At the an estimate of Ce³⁺'s light (PBEsol ΔSCF and a learned potential's force constants) level, orthorhombic LaYO3 (site: Y) shows an estimated Stokes shift of Ce³⁺ of 0.24 eV and an estimated width of each of Ce³⁺'s two emission bands at 300 K of 209 meV.

At the an estimate of Ce³⁺'s light (r²SCAN+U ΔSCF and a learned potential's force constants) level, Ba3Sc2O5I2 (I4/mmm, No. 139) shows an estimated Stokes shift of Ce³⁺ of 0.33 eV and an estimated width of each of Ce³⁺'s two emission bands at 300 K of 221 meV.

At the an estimate of Ce³⁺'s light (r²SCAN+U ΔSCF and a learned potential's force constants) level, LaLu(CN2)3 (R3c, No. 161) shows an estimated Stokes shift of Ce³⁺ of 0.12 eV and an estimated width of each of Ce³⁺'s two emission bands at 300 K of 146 meV.

According to an estimate of Ce³⁺'s light (r²SCAN+U ΔSCF and a learned potential's force constants), H-LaBO3 has an estimated Stokes shift of Ce³⁺ of 0.21 eV and an estimated width of each of Ce³⁺'s two emission bands at 300 K of 191 meV.

According to an estimate of Ce³⁺'s light (PBEsol ΔSCF and a learned potential's force constants), Ca4ZnO5 (I4) has an estimated Stokes shift of Ce³⁺ of 0.30 eV and an estimated width of each of Ce³⁺'s two emission bands at 300 K of 233 meV.

According to an estimate of Ce³⁺'s light (r²SCAN+U ΔSCF and a learned potential's force constants), vaterite-type YBO3 (C2/c, No. 15) has an estimated Stokes shift of Ce³⁺ of 0.20 eV and an estimated width of each of Ce³⁺'s two emission bands at 300 K of 193 meV.

According to an estimate of Ce³⁺'s light (PBEsol ΔSCF and a learned potential's force constants), Ba2SiSe4 (P21/m) has an estimated Stokes shift of Ce³⁺ of 0.32 eV.